DFT (PBEsol) gives ordered Mg0.5Zn0.5O in #166 (+4.5% biaxial strain in the (0001) plane) a K0 of 131 GPa.

MACE-MPA-0 (machine-learned potential) predicts that CoGeTe2 in #12 has a K0 of 64 GPa.

r2SCAN meta-GGA predicts that NpAu2Ge2 in #12 has a K0 of 97 GPa.

In experiments on CaS (Fm-3m), the bulk modulus is 64 GPa. DFT (PBE) predicts that rock-salt CaS has a K0 of 57 GPa.

DFT (PBEsol) gives AlMoC2 in #187 a K0 of 232 GPa.

DFT (PBEsol) predicts that AlBNP in #156 (-1% uniaxial strain along [11-20]) has a K0 of 175 GPa.

DFT (PBEsol) predicts that Cs2AgSbCl6 double perovskite in Fm-3m has a K0 of 31 GPa.

Experiment gives Mn3Ge (hexagonal, P63/mmc) a bulk modulus of 66 GPa (resonant ultrasound spectroscopy). r2SCAN meta-GGA predicts that L12 Mn3Ge in #221 has a K0 of 84 GPa.

DFT (PBEsol) predicts that AlBN2 in P-4m2 (+4.5% shear strain between [001] and [100]) has a K0 of 266 GPa.

DFT (PBEsol) predicts that TiSiC2 in #160 (+2% uniaxial strain along [1-100]) has a K0 of 182 GPa.

DFT (PBEsol) predicts that GaAlP2 in P-4m2 has a K0 of 86 GPa.

DFT (PBE) gives Sc2BeB5 in R-3m a K0 of 189 GPa.

r2SCAN meta-GGA gives KGaF4 in #36 a K0 of 47 GPa.